| compound | symmetry | case | theory | volume [Å³ per atom] | experimental value |
|---|---|---|---|---|---|
| LiAgHfCl6 | P-31c | - | r2SCAN | 23.5 | - |
| C54 TiGe2 | - | +1.5% uniaxial strain along [010] | PBEsol | 15.7 | unstrained TiGe2 (Fddd): volume = 15.97 Å³/atom (diffraction) |
| Ba2Rh3PdSn4 | P-4m2 | - | r2SCAN | 23.7 | - |
| CaMgGe | P-62m | +0.8% uniaxial strain along [0001] | r2SCAN | 23.1 | - |
| ordered In0.5Ga0.5As | P-4m2 | - | PBEsol | 25.4 | - |
| HfTiCSb | P-3m1 | - | r2SCAN | 16.1 | - |
| USbSe | P4/nmm | - | PBEsol | 23.6 | volume = 25.20 Å³/atom (diffraction) |
| Al4N3P | P-43m | +2.25% biaxial strain in the (001) plane | r2SCAN | 12.8 | - |